r²SCAN+rVV10 with HSE06 band edges predicts that the TiC(100)/monolayer WSe₂ contact (remark: this method failed a lab check: a barrier's change between two contacts, against spectra) has a Schottky barrier height for electrons of 0.984 eV and a Schottky barrier height for holes of 0.765 eV.

r2SCAN meta-GGA gives YScO3 in Pnma an RMS atomic displacement (Y, a axis, 298 K) of 0.063 angstrom, a r.m.s. amplitude of vibration of yttrium parallel to the b axis at 298 K of 0.082 angstrom, an rms displacement of Y along c at 298 K of 0.071 angstrom, an RMS atomic displacement (Sc, a axis, 298 K) of 0.061 angstrom, a r.m.s. amplitude of vibration of scandium parallel to the b axis at 298 K of 0.063 angstrom and an rms displacement of Sc along c at 298 K of 0.063 angstrom.

r²SCAN+rVV10 predicts that HfTe₅ in Cmcm has a D(EF) of 0.034 per eV per atom.

r2SCAN meta-GGA gives In₂Ga₂Sn in C2/m an interband contribution to ε2 at 0.5 eV of 170, an interband contribution to ε2 at 0.75 eV of 120, an interband contribution to ε2 at 1 eV of 93, an interband contribution to ε2 at 1.25 eV of 71, an interband contribution to ε2 at 1.5 eV of 56 and an interband contribution to ε2 at 2 eV of 33.

r2SCAN meta-GGA predicts that CaGeO3 perovskite in Pnma has a hole effective mass along b of 1.8 m₀, a c-axis hole effective mass of 1.9 m₀ and an effective mass of holes in the a direction of 2.6 m₀.

r²SCAN+rVV10 predicts that Ti(0001) on ZrSiO4(100) (zircon structure) (remark: this method failed its lab check) has a work of separation (WoS) of 2.07 J m⁻², an interfacial work of adhesion (bounded above by 2γ of the metal) of 2.07 J m⁻² and an equilibrium contact angle of 98 degrees.

HSE06+SOC predicts that the interface of GaSb with In₀.₃₇₅Al₀.₂₅Ga₀.₃₇₅As₀.₂₅Sb₀.₇₅, coherently strained to (001)-oriented InAs₀.₈₇₅P₀.₁₂₅ has a valence-band edge of GaSb above that of In₀.₃₇₅Al₀.₂₅Ga₀.₃₇₅As₀.₂₅Sb₀.₇₅ of 0.166 eV and a calculated band gap Eg of GaSb of 0.627 eV.

r2SCAN meta-GGA gives SrNiAgGe in P4/nmm a mean Bader basin volume V_Bader of Sr of 20.2 Å3, a mean Bader basin volume V_Bader of Ni of 14.4 Å3, a mean Bader basin volume V_Bader of Ag of 28.2 Å3 and a mean Bader basin volume V_Bader of Ge of 24.7 Å3.

r2SCAN meta-GGA gives Zr₂AuAl₂ in P4/mbm an Au–Al nearest-neighbor distance of 2.56 angstrom and a Zr–Al nearest-neighbor distance of 2.85 angstrom.

r²SCAN+U+rVV10 predicts that RbVCl₃ in P6₃/mmc has a largest magnetic moment from the spin density integrated over an atomic sphere of 2.43 μ_B and a relative energy of the lowest-lying non-altermagnetic spin structure (lowest altermagnet taken as zero) of -0.6 meV per magnetic atom. In the lab, it shows an ordered moment of 2.31 μB (for V, extrapolated to 0 K, by neutron scattering).

r2SCAN meta-GGA predicts that Y3AgAl3Si2 in P-62m has a reflectance at 450 nm of 55 %, a reflectance at 550 nm of 52 %, a reflectance at 633 nm of 55 % and a reflectance at 650 nm of 55 %.

r2SCAN meta-GGA predicts that epsilon-HfH₂ has a mean Bader basin volume V_Bader of Hf of 13.8 Å3 and a mean Bader basin volume V_Bader of H of 6.0 Å3.

r2SCAN meta-GGA predicts that Ba2PtAu3 in Pmm2 has a bare Drude plasma energy of 3.58 eV, a minimum unscreened plasma energy over polarizations of 2.77 eV, a lowest plasmon energy ħω_pl of 7.49 eV, a fraction of incident sunlight absorbed by an opaque specimen of 58 %, a visible light transmittance of a 10 nm film of 40 % and a hyperbolic window width of 0.00 eV.

r²SCAN+rVV10 shifted to the HSE06 gap gives C₄H₈Br₂O₂Zn in P2₁/c a n(0) of 1.67, a high-frequency dielectric constant ε∞ of 2.78, a refractive index n (λ = 589 nm) of 1.69, a long-wavelength refractive-index anisotropy of 0.079, a birefringence value (Δn) at λ = 589 nm of 0.086 and an Abbe number (νd) of 45.

phonons at Γ and the response to a field (r²SCAN+rVV10) gives ZrSnTe₄ in Cmc2₁ a static relative permittivity supplied to AMSET of 16.3 and an effective phonon energy for polar optical scattering of 15 meV.

r2SCAN meta-GGA gives Mn₇GaN₂ in P4/mmm an interband contribution to ε2 at 3 eV of 14 and an interband contribution to ε2 at 5 eV of 8.2.

r2SCAN meta-GGA predicts that Nb₈Pd in Fmmm has a nearest-neighbour Nb–Nb distance of 2.80 angstrom and a Nb–Pd nearest-neighbor distance of 2.83 angstrom.

r²SCAN+rVV10 predicts that CsLiUP₂S₈ in R-3c has a magnitude of the spin contribution to the uranium magnetic moment in the presence of SOC of 1.81 μ_B.

HSE06+SOC gives conduction electrons in ordered Ba₀.₅Ca₀.₅Al₂O₄ in P-31m a peak thermoelectric power factor per relaxation time at 300 K of 2.6 ×10¹⁰ W/(m K² s), a peak thermoelectric power factor per relaxation time at 600 K of 7.2 ×10¹⁰ W/(m K² s) and a peak thermoelectric power factor per relaxation time at 900 K of 13 ×10¹⁰ W/(m K² s).

r2SCAN meta-GGA gives CaLa3Au4 in I4/mmm a rigidity modulus of 17.0 GPa, a modulus of elasticity in tension of 47.0 GPa, a Poisson's coefficient ν of 0.38, a volumetric mass density of 9.90 g cm⁻³ and a bulk modulus of 67.8 GPa.

r2SCAN meta-GGA predicts that CaRuO₄ in I4₁/a (biaxially strained by -1% in the (001) plane) has a lowest zone-center optical phonon frequency (negative if imaginary) of 52.43 cm⁻¹.

r2SCAN meta-GGA predicts that chalcopyrite AuInS₂ has a magnetic moment per atom of 0.00 Bohr magnetons per atom.

RS-DDH predicts that MgZn₂O₃ in I-4m2 (biaxially strained by -1% in the (001) plane) has a calculated direct band gap of 3.799 eV. In experiments on MgZn2O3 (alloy, P63mc), the band gap is 3.99 eV (film, optical transmission).

r2SCAN meta-GGA predicts that LiPaO₃ in Pnma has an E above hull of 55 meV per atom, a cohesive energy Ec of 6.65 eV per atom, a volumetric mass density of 8.68 g cm⁻³ and an E_form (SOC) of -3.378 eV per atom.